Computed values

| Compound | Symmetry | Theory | Remark | Result | expt. |
|---|---|---|---|---|---|
| CsCeCdS3 | Cmcm | HSE06 hybrid DFT | - | calculated smallest direct gap 3.46 eV | - |
| kyanite-type Al$_{2}$GeO$_{5}$ | - | HSE06 hybrid DFT | - | calculated smallest direct gap 6.16 eV; calculated band gap with SOC 6.08 eV; calculated density 4.43 g/cm^3; formation energy ΔE$_{cp}$ relative to the most competing phases -17 meV/atom | - |
| NaPrTe$_{2}$ | Fd$\bar{3}$m | HSE06 hybrid DFT | 4f levels left out | calculated smallest direct gap 1.63 eV; calculated band gap with SOC 1.34 eV; calculated minimum vertical band gap in the presence of SOC 1.34 eV | - |
| BaGaBi | P3m1 | HSE06 hybrid DFT | - | calculated smallest direct gap 0.73 eV; calculated band gap with SOC 0.05 eV; calculated minimum vertical band gap in the presence of SOC 0.28 eV | - |
| Ba$_{4}$Am$_{3}$O$_{10}$ | I4/mmm | HSE06 hybrid DFT | - | calculated smallest direct gap 0.41 eV | - |
| SrCdMn2Cl8 | P2/m | HSE06 hybrid DFT | - | calculated smallest direct gap 4.63 eV | - |
| Sr$_{2}$FeSbO$_{6}$ | I4/m | r2SCAN+U | - | calculated smallest direct gap 2.59 eV; calculated band gap with SOC 2.48 eV | - |
| hexaindium heptasulfide | P2$_{1}$/m | HSE06 hybrid DFT | - | calculated smallest direct gap 0.81 eV; calculated band gap with SOC 0.81 eV | band gap = 0.64 eV (single crystal, electrical conductivity and Hall coefficient against temperature), band gap = 0.75 eV (intrinsic dark conductivity) |
| CoHf6Br15 | Im-3m | HSE06 hybrid DFT | - | calculated smallest direct gap 1.94 eV; calculated band gap with SOC 1.85 eV; calculated minimum vertical band gap in the presence of SOC 1.85 eV | - |
| LaInS$_{2}$ | R$\bar{3}$m | HSE06 hybrid DFT | - | calculated smallest direct gap 2.57 eV | - |
| Na3Gd(BO3)2 | P21/c | HSE06 hybrid DFT | - | calculated smallest direct gap 5.64 eV | - |
| BaLaMnSnO6 | Cm | r2SCAN+U | - | calculated smallest direct gap 1.38 eV; calculated band gap with SOC 0.87 eV | - |